Computed values

According to rev-vdW-DF2, KCuH2 (potassium copper hydride) in No. 122 has a lowest zone-center optical phonon frequency (negative if imaginary) of 86.52 1/cm. According to r2SCAN, BaGe4O9 in No. 150 has a mean linear CTE at 300 K of 5.2 ×10⁻⁶ K⁻¹, a mean CLTE, 300 K to 1000 K of 6.5 ×10⁻⁶ K⁻¹, a full-QHA average linear expansion coefficient α at 300 K of 5.3 ×10⁻⁶ K⁻¹, a Gruneisen constant at 300 K of 0.68, a thermal pressure coefficient at 300 K of 1.5 MPa/K and a volumetric expansion from zero-point vibrations relative to the static lattice of 0.62 % of volume. According to LDA, AlSiTe3 in C2/m (+1.5% biaxial strain in the (001) plane) (remark: without LO-TO splitting) has a maximum zone-center phonon frequency (no LO-TO splitting) of 498 1/cm. According to r2SCAN, La4GaSn3 intermetallic in No. 25 has a DOS at EF with SOC of 0.51 per eV per atom. According to r²SCAN+rVV10, Sc4Bi3Sb in P2/c has an electric field gradient Vzz at Sb of -0.06 ×10²¹ V/m², a η of the EFG at Sb of 1, a Sb quadrupolar coupling magnitude of 0.839 MHz and a highest pure quadrupole resonance frequency of antimony of 0.222 MHz. At the r²SCAN+U level, DyCoO3 (dysprosium cobalt oxide) in No. 62 shows an average self-force constant of Dy of 248 N/m, an average self-force constant of Co of 431 N/m and an average self-force constant of O of 229 N/m. According to HISS+SOC, ScTa2Al4 in I4/mmm has a density of states N(E) averaged over approximately EF ± 0.2 eV of 0.253 states/eV per atom. At the r2SCAN level, ordered W0.25Mo0.75 in No. 225 shows a net magnetization of 0.00 μB/atom. According to LDA, ThCr2Si2-type LaNi2As2 (biaxially strained by +1.5% in the (001) plane) has a lowest zone-center optical phonon frequency (negative if imaginary) of -44.32 1/cm. At the r²SCAN with independent particles and HSE06's gap, at long wavelengths level, Sn12PoS23 in No. 146 (gap: HSE06, wavelength: 589, thickness: 500) shows a static refractive index in the independent-particle approximation of 2.79 and a long-wavelength birefringence in the independent-particle approximation of 0.050. According to r²SCAN+U shifted to the HSE06 gap, Sr2MnTiO6 (strontium manganese titanium oxide) in No. 123 has a calculated E_onset − Eg of 0.45 eV, a photon energy at which the direct absorption coefficient reaches 10 μm⁻¹ of 2.66 eV, a coefficient of direct absorption for 589 nm light of 0.079 per μm and an ideal PCE at 0.5 μm absorber thickness (direct transitions only) of 14.1 %. At the r²SCAN with the coupling to phonons level, W9C4 (tungsten carbide) in No. 155 shows a r2SCAN Sommerfeld coefficient of 19.45 mJ/(mol K²). At the r²SCAN+rVV10 level, In2S3 (indium sulfide) in No. 36 shows an energy above the ground-state hull of 20 meV/atom, an E_coh per atom of 3.66 eV per atom and a mass density of 4.54 g/cc. Experimentally, In2S3 (I41/amd) has a cohesive energy of 3.45 eV per atom (heats of formation). Experimentally, In2S3 (β, I41/amd) has a density of 4.61 g/cm³. According to r²SCANh, Li2Nb4O11 in Cc (no spin) has a V/N of 12.1 Å³/atom. According to PBEsol, Ba substituting for Sr (8-fold site) in Sr5In3 in Fmmm (1 in 20) has a density of states N(E) averaged over approximately EF ± 0.4 eV of 1.111 states/eV per atom. According to r2SCAN, Sn4(PO4)3 in No. 161 has an electric field gradient Vzz at P of -1.27 ×10²¹ V/m² and a η of the EFG at P of 0.44. According to HSE06, a neutral Al vacancy (site 1 of 3) in GaAl3B2P6 in C2 (36-atom cell, from the pure elements) (remark: doubtful: it includes the strain energy of another functional's geometry) has a formation energy E_f of 4.13 eV. According to r2SCAN, Hf5C4O in R-3m (remark: doubtful: two programs disagree under PBEsol) has an E_form of -1.46 eV per atom. At the r²SCAN with HSE06 band edges level, Ba-site K (KBa) in BaZn(CO3)F2 in No. 176 (growth conditions giving the lowest defect formation energy) (remark: further charges may be stable) shows an E_f(q = 0, EF = E_VBM) of 1.67 eV and an E_f(q = -1, EF = E_VBM) of 3.06 eV. At the RPBE level, marcasite CrSb2 shows a V/N of 23.8 Å³/atom. When it is measured, the volume is 22.59 Å³/atom (diffraction). According to r²SCAN+rVV10, the W(110)/In2O3(0001) (corundum structure) interface (remark: this method failed a lab check: a work of adhesion's change between two substrates) has a work of separation of 2.21 J m⁻², an effective work of adhesion min(W_sep, 2γ_metal) of 2.21 J m⁻² and a contact angle of 116 degrees. At the r2SCAN level, Ca3Al2N4 in C2/c shows an electron effective mass along the c axis of 0.74 mₑ, a me*[100] of 1.6 mₑ and an electron mass parallel to the b-axis of 2.3 mₑ. At the r²SCAN+U+rVV10 shifted to the HSE06 gap level, Rb2NaMoCl6 (rubidium sodium molybdenum chloride) in No. 225 shows a long-wavelength refractive index of 1.76, an electronic part of the relative permittivity (εel) of 3.11, an index of refraction at 589 nm of 1.80, a constringence of 30, a photon energy at which the direct absorption coefficient reaches 1 μm⁻¹ of 4.55 eV and a calculated E_onset − Eg of 1.00 eV. At the r²SCAN+rVV10 level, IrPtBi4 intermetallic in No. 10 shows a DOS at EF with SOC of 0.54 per eV per atom.